DFT-r2SCAN gives NaHf4TiCo5Sb4Te2 (space group P3m1) a net moment of 0.0 μB per atom.

DFT-HSE06 predicts that MgZnO2 (space group Pmc21) has a net moment of 0.0 μB per atom.

DFT-r2SCAN gives Sr4Ni (space group Pm-3m) a net moment of 0.0 μB per atom.

LDA+SOC predicts that UNiAs2 (space group P4/nmm) (remark: not the ground state) has a net moment of 0.2 μB per atom.

DFT-r2SCAN predicts that ScPd5Te (space group P4/mmm) has a net moment of 0.0 μB per atom.

r2SCAN+U gives Sr2MnWO6 (space group P21/c) a net moment of 0.0 μB per atom.

DFT-HSE06 gives Al6WO12 (space group P-1) a net moment of 0.0 μB per atom.

r2SCAN+rVV10 predicts that Hf(TeO3)2 (space group Pa-3) has a net moment of 0.0 μB per atom.

DFT-r2SCAN gives Cr2MoCN2 (space group P63mc) a net moment of 0.0 μB per atom.

DFT-r2SCAN gives HfMnPt6 (space group P4/mmm) a net moment of 0.6 μB per atom.

DFT-r2SCAN gives NaPdZn (space group I4/mmm) a net moment of 0.0 μB per atom.

r2SCAN+U predicts that Sr2VO(AsO4)2 (space group Cc) has a net moment of 0.1 μB per atom.

DFT-PBEsol gives NaAc2RuSe6 (space group Fm-3m) (remark: not the ground state) a net moment of 0.2 μB per atom.

DFT-r2SCAN gives MnAm2O2Se2 (space group P-4m2) a net moment of 0.0 μB per atom.

r2SCAN+U predicts that Cr2GeO6 (space group P42/mnm) has a net moment of 0.4 μB per atom.

DFT-r2SCAN predicts that Li2AmSiO4 (space group I-42m) has a net moment of 0.9 μB per atom.

r2SCAN+SOC predicts that La2Co4GeSb3 (space group P-4m2) has a net moment of 0.2 μB per atom.

r2SCAN+rVV10 predicts that In16Nb15ReO48 (space group R3) (remark: the magnetic order is undecided) has a net moment of 0.0 μB per atom.

r2SCAN+U predicts that Sr2Cu2TeO6Br2 (space group P21/c) has a net moment of 0.0 μB per atom.

DFT-r2SCAN gives YFe6Ga6 (space group Immm) a net moment of 1.0 μB per atom. In the lab, YFe6Ga6 (alloy, I4/mmm) shows a saturation moment per atom of 0.6615 μB (magnetization).

r2SCAN+rVV10 gives La7OsCl12 (space group R-3) a net moment of 0.0 μB per atom.

DFT-r2SCAN predicts that Rh4ZnAl3 (space group Im-3m) has a net moment of 0.0 μB per atom.

TM gives FeCo2Ge (space group P4/mmm) (+1.6% equibiaxial strain in (001)) a net moment of 1.4 μB per atom. In the lab, unstrained FeCo2Ge (full-Heusler, Fm-3m) shows a saturation moment per atom of 1.425 μB.

DFT-r2SCAN gives CuP2O6 (copper(II) metaphosphate) (space group C2/c) (remark: the magnetic order is undecided) a net moment of 0.0 μB per atom.

r2SCAN+U predicts that SrLa3Mn3CrO12 (space group R3) has a net moment of 0.4 μB per atom.

r2SCAN+rVV10 predicts that AgMnP2Se6 (space group C2) has a net moment of 0.4 μB per atom.

DFT-r2SCAN gives Ca6Zn2Ga (space group Immm) a net moment of 0.0 μB per atom.

HSE06+D3 predicts that BaCu2Te2 (space group Pnma) has a net moment of 0.0 μB per atom.

DFT-r2SCAN gives Cs2KPdF6 (space group I4/mmm) a net moment of 0.0 μB per atom.

vdW-DF-cx+SOC gives MnFe2Rh (space group I4/mmm) a net moment of 0.7 μB per atom.

DFT-r2SCAN predicts that LiFeAs (lithium iron arsenide) (space group P4/nmm) has a net moment of 0.0 μB per atom.

r2SCAN+U predicts that Cs2HgPuBr6 (space group Pmmn) has a net moment of 0.0 μB per atom.